Calculated properties

## Ga2Al3BN6 [R3], neutral B vacancy, 48-atom cell, from the pure elements
optB88-vdW results
remark: doubtful: it includes the strain energy of another functional's geometry
formation enthalpy: 8.03 eV

## PtAs2 [C2/c], (111) surface
DFT (r2SCAN) results
E_surf: 1.12 J m-2

## stibioclaudetite (SbAsO3), As_i center
r2SCAN+rVV10 with HSE06 band edges results
remark: further charges may be stable
zero-phonon transition energy for electron capture by the q = +3 defect: 2.36 eV
relaxation energy for electron capture in charge state +3: 1.07 eV
average phonon energy ⟨ħω⟩ for electron trapping at a defect of charge +3: 22 meV
classical ΔEb for nonradiative electron capture at charge +3: 0.39 eV
PL band maximum ħω_max for radiative capture of a CBM electron in charge state +3: 1.29 eV
free-to-bound emission linewidth at 300 K (electron capture in charge state +3): 0.57 eV

## GdRu2SiC [Cmcm, No. 63]
DFT (r2SCAN) results
silicon 3p band centre (filled states only, Fermi level at zero): -3.64 eV
C 2p electron count per atom (filled states): 3.0
carbon 2p band centre (filled states only, Fermi level at zero): -4.30 eV

## Eu2BiNbO6 [C2/m]
DFT (r2SCAN) results
average net Bader charge per Eu atom: 1.66 e
average net Bader charge per Bi atom: 1.88 e
average net Bader charge per Nb atom: 2.78 e
average net Bader charge per O atom: -1.33 e

## SrCa3Ti4O12 [Pm], holes
r2SCAN + spin-orbit coupling results
300 K Seebeck coefficient when doped to 1e+18 carriers per cubic centimeter: 736 uV/K
300 K Seebeck coefficient when doped to 1e+19 carriers per cubic centimeter: 538 uV/K
300 K Seebeck coefficient when doped to 1e+20 carriers per cubic centimeter: 342 uV/K
300 K Seebeck coefficient when doped to 1e+21 carriers per cubic centimeter: 164 uV/K

## Ta3W [P2/m, No. 10]
DFT (r2SCAN) results
ε″ (interband, 3 eV): 17
ε″ (interband, 5 eV): 16

## CaIn2S4 (calcium indium sulfide) [Cccm, No. 66], conduction electrons
HSE06 + spin-orbit coupling results
900 K Seebeck coefficient when doped to 1e+18 carriers per cubic centimeter: -636 uV/K
900 K Seebeck coefficient when doped to 1e+19 carriers per cubic centimeter: -440 uV/K
900 K Seebeck coefficient when doped to 1e+20 carriers per cubic centimeter: -259 uV/K
900 K Seebeck coefficient when doped to 1e+21 carriers per cubic centimeter: -100 uV/K

## Sr6MgCu2 [Immm, No. 71]
DFT (r2SCAN) results
average net Bader charge per Sr atom: 0.96 e
average net Bader charge per Mg atom: -1.95 e
average net Bader charge per Cu atom: -1.82 e

## RbBe2BO3F2 [R32, No. 155]
DFT (r2SCAN) results
atomic volume: 12.5 Å³ per atom
measured: volume = 12.53 Å³/atom (293 K, diffraction)

## SiSe2 [Fdd2], on the lattice of GeSe2
hybrid DFT (HSE06) results
computed bandgap energy: 2.90 eV
measured: unstrained SiSe2 (phase not stated): band gap = 2.4 eV

## film of cubic SrTe(100) on rhombohedral GaBO3(10-11), fit 2
r2SCAN+rVV10 results
W_sep: 1.10 J m-2
minimum distance across the interface d_min: 2.48 angstrom
interfacial dipole: -0.706 eV